DFT results

crystal, space group, case, functional, result, observed
rhombohedral ThB₂C, "R3̄m, no. 166", -, r²SCAN, G 129 GPa; Young's modulus 314 GPa; Poisson's ratio ν 0.22; D_calc 8.89 g/cm^3; bulk modulus under hydrostatic loading 185 GPa; universal anisotropy index A^U 0.41, -
hexagonal praseodymium cobalt boride (PrCo₄B), "P6/mmm, no. 191", -, GGA-PBEsol, EPC constant λ for minority-spin electrons 1.73; electron–phonon transport coupling constant λ_tr for minority-spin carriers 1.69, -
rhombohedral palladium telluride (Pd₂₀Te₇), "R3̄, no. 148", -, r²SCAN, Pd 4d PDOS at E_F (states/eV/Pd atom) 0.36; Te 5s PDOS at E_F (states/eV/Te atom) 0.11; Te 5p PDOS at E_F (states/eV/Te atom) 0.47, -
monoclinic sodium thallium osmium oxide (Na₂Tl₃OsO₆), "C2/m, no. 12", -, r²SCAN, magnitude of the Os spin magnetic moment with spin-orbit coupling 0.43 Bohr magnetons; net spin magnetisation including spin-orbit coupling 0.93 μB per formula unit, -
Be3(BO3)(CO3)(OH), P21, -, HSE, calculated direct band gap 7.11 eV; D_calc 1.91 g/cm^3; energy relative to competing phases 22 meV atom⁻¹, -
hexagonal intermetallic Sc₂Cu₃Al, "P6₃/mmc, no. 194", -, r²SCAN, reflection dip wavelength λ_dip 600 nm; reflectance at the dip 56 %, -
In₂O₃(100) [Ia3̄] grown on Y₃TaO₇(010) [C222₁], -, -, r2SCAN+rVV10 with HSE06 band edges, valence band step from the substrate to the film -0.540 eV; conduction band step from the substrate to the film -3.00 eV, -
trigonal intermetallic Y₃Pt₂Au₃, "P31m, no. 157", -, r²SCAN, cell length a 7.340 Å; unit cell dimension c 3.656 Å, -
Ca4PtSn3, Pmm2, -, r²SCAN, reflection dip wavelength λ_dip 440 nm; reflectance at the dip 38 %, -
orthorhombic intermetallic Ta₆W₅Co, "Immm, no. 71", -, r²SCAN, calculated band gap 0.00 eV, -
Pd2B, Pnnm, -1.2% biaxial strain in the (100) plane, r²SCAN, frequency of the lowest Γ-point optical mode (negative values denote imaginary frequencies) 90.10 cm^-1, -
cubic barium nickel tungsten oxide (Ba₂NiWO₆), "Fm3̄m, no. 225", -, r2SCAN+U, spin moment per Ni atom 1.73 Bohr magnetons, "ordered moment 2.3 μB (perovskite, for Ni, neutron diffraction)"
monoclinic praseodymium holmium sulfide (PrHo₃S₆), "P2₁/m, no. 11", -, r2SCAN with HSE06 band edges, p-type pinning energy E_pin(p) − E_VBM -0.10 eV; n-type pinning energy below the conduction band minimum -0.86 eV, -
wurtz-stannite SnCdLi₂S₄, -, -, r²SCAN, piezoelectric stress coefficient e_33 maximized over crystal orientation 0.35 C/m²; maximum longitudinal piezoelectric strain coefficient 7.8 pC/N; highest shear-mode piezoelectric charge coefficient 13.1 pC/N; magnitude of the hydrostatic piezoelectric strain constant 0.7 pC/N; largest longitudinal piezoelectric voltage constant 106 mV m/N; largest squared thickness coupling factor 2.4 %, -
HfIrGe, P-62m, -, r²SCAN, ρλ along the worst axis 614 ×10⁻¹⁶ Ω m², -
tetragonal Al₃P₂As, "I4̄m2, no. 119", +1% (001) biaxial strain, HSE, calculated direct band gap 2.584 eV, -
orthorhombic Cr₂SiO₄, "Fddd, no. 70", -, GW (G0W0@r2SCAN), calculated band gap 4.01 eV, -
La5Pt2Sb, I4/mcm, -, r²SCAN, formation energy from the elements -1.05 eV/atom, -
Fe4Al3, I4/mmm, (001) surface, r²SCAN, surface energy σ 1.33 J/m², -
In2GaAlS4, I-4, -, HSE, cell length a 6.904 Å; unit cell dimension c 8.417 Å; D_calc 3.763 g/cm^3; average nearest-neighbor distance ⟨d_NN⟩ 2.485 Å, -
hexagonal intermetallic FeZn₂Al₆, "P6̄2m, no. 189", -, PBEsol+DMFT, largest persistent d-electron local moment in the paramagnet 0.179 Bohr magnetons; largest instantaneous d-shell magnetic moment 1.612 Bohr magnetons; mass enhancement m*/m 1.096, -
orthorhombic manganese indium gallium oxide (MnInGaO₄), "Imma, no. 74", -, r2SCAN+U, G 70.9 GPa; Young's modulus 187 GPa; Poisson's ratio ν 0.32; D_calc 6.09 g/cm^3; bulk modulus under hydrostatic loading 175 GPa; universal anisotropy index A^U 0.12, -
trigonal intermetallic MgAgAu₂Zn₂, "P3̄m1, no. 164", -, r²SCAN, "abs. cross section per particle volume (small sphere in water, 400–700 nm) 16 μm²/μm³; abs. cross section per particle volume (small sphere in water, 700–1350 nm) 1.6 μm²/μm³", -
orthorhombic cesium cadmium telluride (Cs₂Cd₃Te₄), "Ibam, no. 72", -, r2SCAN+rVV10 shifted to the HSE06 gap, "calculated optical absorption onset relative to E_g 0.11 eV; direct absorption edge (α = 10 μm⁻¹) 3.31 eV; direct contribution to the absorption coefficient at 589 nm 0.00 per μm; ideal solar cell efficiency η (thickness L = 0.5 μm, direct absorption) 10.6 %", -
stephanite (Ag₅SbS₄), -, -, r2SCAN+rVV10, cell length a 7.783 Å; lattice parameter b 12.312 Å; unit cell dimension c 8.580 Å, "a = 7.873, b = 12.467, c = 8.583 Å (diffraction, on the paper's own axes)"
orthorhombic potassium gadolinium zinc telluride (KGdZnTe₃), "Cmcm, no. 63", -, HSE, calculated band gap 2.06 eV, -
orthorhombic radium cerium sulfide (Ra₂CeS₄), "Pbam, no. 55", -, r2SCAN+rVV10, electron DOS effective mass 37 m0; CB effective density of states at 300 K 5.7e+21 cm⁻³; energy of the next conduction band above the lowest one 0.00 eV; effective mass of holes 3.1 m0; valence band DOS mass 3.8 m0; 300 K effective density of valence-band states N_V 1.9e+20 cm⁻³, -
LuFe2GeC, Cmcm, "double counting: fixed, bands: pbesol, kelvin: 600", PBEsol+DMFT at 600 K with a fixed double counting, "proportion of states on the magnetic ions at the poorer edge of the DMFT band gap, defined as 0 if the gap is absent or set by a broad band 0.00 %", -
orthorhombic intermetallic TiTa₆Mo₅, "Cmmm, no. 65", -, r²SCAN, electronic density of states N(E_F) with SO coupling 0.89 per eV per atom, -
monoclinic Na₂Zn₂(C₂O₄)₃·2H₂O, "P2₁/c, no. 14", -, r2SCAN+rVV10, elastic stiffness constant C11 106 GPa; elastic stiffness constant C12 38.7 GPa; elastic stiffness constant C13 20.0 GPa; elastic stiffness constant C22 70.8 GPa; elastic stiffness constant C23 24.8 GPa; elastic stiffness constant C33 31.7 GPa, -
orthorhombic calcium vanadium nitride (Ca₇VN₆), "Pbcn, no. 60", -, r²SCAN, splitting between the top valence band and the next same-spin band 0.00 eV, -
orthorhombic Ca₃SiAs₄, "Pnma, no. 62", -, r2SCAN shifted to the HSE06 gap, "calculated optical absorption onset relative to E_g 0.13 eV; direct absorption edge (α = 10 μm⁻¹) 2.01 eV; direct contribution to the absorption coefficient at 589 nm 19 per μm; ideal solar cell efficiency η (thickness L = 0.5 μm, direct absorption) 24.0 %", -